First-principles data

r²SCAN predicts that NbMo₂(001) (I4/mmm, No. 139) (14.3 Å thick layer) has a density of states within about 0.2 eV of the Fermi energy of 1.118 states/eV per atom. r²SCAN+SOC gives ScAgSn (P63mc) a density of states within about 0.2 eV of the Fermi energy of 0.201 states/eV per atom. r²SCAN gives MnCoIrSn (Pmmm) (remark: doubtful: it relaxed to a cell whose proportions differ from the given one's by over 8%) a density of states within about 0.2 eV of the Fermi energy of 0.366 states/eV per atom, an avg. Fermi velocity v_F of 3.982 10⁵ m/s, a spin polarisation in the vicinity of the Fermi level of 33.34 % and a maximum spin magnetic moment on a single atom of 3.776 μB. PBEsol predicts that CaO₂ (I4₁/amd, No. 141) (remark: doubtful) has a density of states within about 0.2 eV of the Fermi energy of 0.283 states/eV per atom. r²SCAN+SOC predicts that YPt₂GaGe(100) (P4/nmm, No. 129) (8.3 Å thick layer) (remark: doubtful) has a density of states within about 0.2 eV of the Fermi energy of 0.437 states/eV per atom. r²SCAN predicts that Mn₃B₄ (Immm, No. 71) (under biaxial strain of +1% in the (010) plane) has a density of states within about 0.2 eV of the Fermi energy of 0.308 states/eV per atom, a spin polarisation in the vicinity of the Fermi level of -2.62 % and a maximum spin magnetic moment on a single atom of 2.452 μB. Experimentally, unstrained Mn3B4 (Immm) has an ordered moment of 2.92 μB (for Mn, the larger of two Mn sites' saturated moments, by neutron diffraction). PBEsol predicts that MoNi5 (Cmmm) (at 4 GPa) has a density of states within about 0.2 eV of the Fermi energy of 0.895 states/eV per atom. HISS predicts that MgScCuSn (F4̄3m, No. 216) (remark: doubtful) has a density of states within about 0.2 eV of the Fermi energy of 0.337 states/eV per atom and an avg. Fermi velocity v_F of 5.057 10⁵ m/s.